Benchmark for face-centered cubic Pt

Longitudinal speed of sound. Calculations give 4.06 km/s with r2SCAN+D4, 3.473 km/s with PET-MAD-S 1.6 (machine-learned potential), 4.189 km/s with DFT-PBEsol, 4.031 km/s with PBE+rVV10L, 4.02 km/s with optB86b-vdW, 4.07 km/s with OFR2, 4.276 km/s with DFT (LDA), 3.953 km/s with DFT-PBE, 4.028 km/s with DFT-r2SCAN, 4.09 km/s with r2SCAN+D3, 3.928 km/s with PW91, 4.106 km/s with r2SCAN+rVV10, 4.16 km/s with MS2 and 3.913 km/s with MACE-MPA-0 (machine-learned potential). Experiment gives 4.08 km/s (polycrystal) and 3.96 km/s (polycrystal, 293 K).

Band gap. Calculations give 0.00 eV with vdW-DF-C09, 0.00 eV with r2SCAN+D3(BJ), 0.00 eV with GW (G0W0 from PBEsol), 0.00 eV with DFT-PBEsol, 0.00 eV with MN15-L, 0.00 eV with DFT-r2SCAN, 0.00 eV with HSEsol+SOC, 0.00 eV with DFT-PBE, 0.00 eV with revTPSS, 0.00 eV with N12, 0.00 eV with DFT-HSE06, 0.00 eV with OFR2, 0.00 eV with MS2 and 0.00 eV with RPBE+SOC. Measurements give 0 eV (a metal, no gap).

C12. Calculations give 192 GPa with vdW-DF, 237.2 GPa with PET-OMat-S (machine-learned potential), 220.7 GPa with DFT-PBE, 255.3 GPa with DFT-PBEsol, 252.7 GPa with r2SCAN+rVV10, 236.9 GPa with optB86b-vdW, 243.4 GPa with DFT-r2SCAN, 190.9 GPa with GFN1-xTB (tight binding), 224.1 GPa with SevenNet-l3i5 (machine-learned potential), 272.7 GPa with DFT (LDA), 193 GPa with BEEF-vdW, 246.9 GPa with PET-OMAD-S (machine-learned potential), 230.9 GPa with rev-vdW-DF2 and 244 GPa with PBE+D3. In the lab it is 250.7 GPa (single crystal, 300 K) and 245.8 GPa (single crystal, 300 K, inelastic X-ray scattering).

Plasma energy. Calculations give 8.85 eV with DFT-r2SCAN, 8.882 eV with DFT-PBEsol, 8.449 eV with RPBE, 7.558 eV with vdW-DF2, 9.023 eV with MS2, 8.707 eV with MGGAC, 9.342 eV with SCAN+rVV10, 9.019 eV with DFT (LDA), 8.485 eV with DFT-PBE, 8.742 eV with vdW-DF3-opt1, 7.567 eV with r2SCAN+SOC, 8.655 eV with rev-vdW-DF2, 8.761 eV with WC and 9.318 eV with SCAN. Measurements give 6.6 eV (300 K, infrared Drude fit), 5.15 eV (Drude fit by eye to infrared optical constants) and 5.1 eV.

Volume. Calculations give 14.79 Å³/atom with SCAN, 15.24 Å³/atom with PBE0, 15.16 Å³/atom with PBEsol, at 300 K with vibrations, on the crystal relaxed again in that, 14.88 Å³/atom with HSEsol, 14.93 Å³/atom with MS-B86bl, 15.02 Å³/atom with DFT-PBEsol, 15.06 Å³/atom with EAM (force field), 15.72 Å³/atom with CHGNet 0.3.0 (machine-learned potential), 15.62 Å³/atom with DFT-PBE, 15.42 Å³/atom with PET-MAD-S 1.6 (machine-learned potential), 14.72 Å³/atom with DFT (LDA), 15.14 Å³/atom with DFT-HSE06, 15.08 Å³/atom with r2SCAN+D3 and 15.33 Å³/atom with DFT-r2SCAN. Experiment gives 15.08 Å³/atom (diffraction) and 15.09 Å³/atom (diffraction).

Electron-phonon coupling. Calculations give 0.49 with linear response in PBEsol, 0.544 with DFT-PBEsol, 0.574 with Eliashberg theory (on r2SCAN's linear response, with PBEsol's spin-orbit correction), 0.46 with PBEsol + spin-orbit coupling, 0.689 with DFT-r2SCAN and 0.61 with linear response in r2SCAN. In the lab it is 0.6 (empirical, from tunnelling, Tc and specific heat).

Cohesive energy. Calculations give 6.12 eV/atom with r2SCAN+rVV10 and 5.68 eV/atom with DFT-r2SCAN. Measurements give 564 kJ/mol, or 5.85 eV per atom (fcc) and 565.7 kJ/mol, or 5.863 eV per atom (enthalpy of atomisation).

Heat capacity at 300 K. Calculations give 24.75 J/(K mol Pt) with PET-OMAD-S (machine-learned potential), 25.92 J/(K mol Pt) with DFT-r2SCAN, 25.78 J/(K mol Pt) with DFT-PBEsol and 26.04 J/(K mol Pt) with DFT-PBE. Measurements give 26.1 J/(mol K) (heat capacity), 25.4 J/(mol K) (heat capacity, face centered cubic, 298 K), 25.9 J/(mol K) (heat capacity, 298.15 K, evaluated compilation) and 26.4 J/(mol K) (heat capacity, 1858 data).

Resistivity at 300 K. Calculations give 10.45 μΩ cm with DFT-r2SCAN, 9.6 μΩ cm with PBEsol + spin-orbit coupling and 8.256 μΩ cm with DFT-PBEsol. Measurements give 10.5 μΩ cm (polycrystal, 293 K, handbook value), 10 μΩ cm (293 K, wire) and 9.83 μΩ cm (fcc, 293 K).

Debye temperature. Calculations give 203 K with optB88-vdW, 165.3 K with LAK, 220 K with vdW-DF3-opt2, 214.3 K with DFT-r2SCAN, 239.4 K with DFT-PBEsol, 220 K with optB86b-vdW, 220.2 K with DFT-PBE, 203.7 K with SevenNet-0 (machine-learned potential), 218 K with OFR2, 244 K with revPBE+D3, 204 K with BEEF-vdW, 185.9 K with PET-OMAD-S (machine-learned potential), 223.1 K with SevenNet-l3i5 (machine-learned potential) and 245.5 K with DFT (LDA). Measurements give 240 K (calorimetric, low-temperature limit) and 225 K.